Measured properties

composition	unit cell volume (measured) [Å³]
KMnF4 (P21/c, Z = 4, 293 K, diffraction)	339.5
CdI2 (P-3m1, Z = 1)	106.7
NaBrO3 (cubic, P213, Z = 4)	305.2
CeAlGe (LaPtSi-type tetragonal, I41md, 12 atoms per cell, single crystal, 250 K, single-crystal x-ray diffraction)	271.7
AuCrS2 (R-3m, hexagonal axes, 12 atoms per cell, powder X-ray diffraction)	228.7
CeCoSiH (P4/nmm, Z = 2)	123
CsTbP4O12 (P21, Z = 2, diffraction)	545.6
MgMnGe (P4/nmm, Z = 2, diffraction)	103.3
Fe2MoB4 (Immm, Z = 2, single crystal, 293 K, single-crystal X-ray diffraction)	118
FeF2 (rutile, P42/mnm, Z = 2)	72.81
PdF2 (high-pressure cubic, Pa-3, Z = 4)	150.7
Fe4CoSiB2 (alloy, I4/mcm, Z = 4, powder XRD)	314.4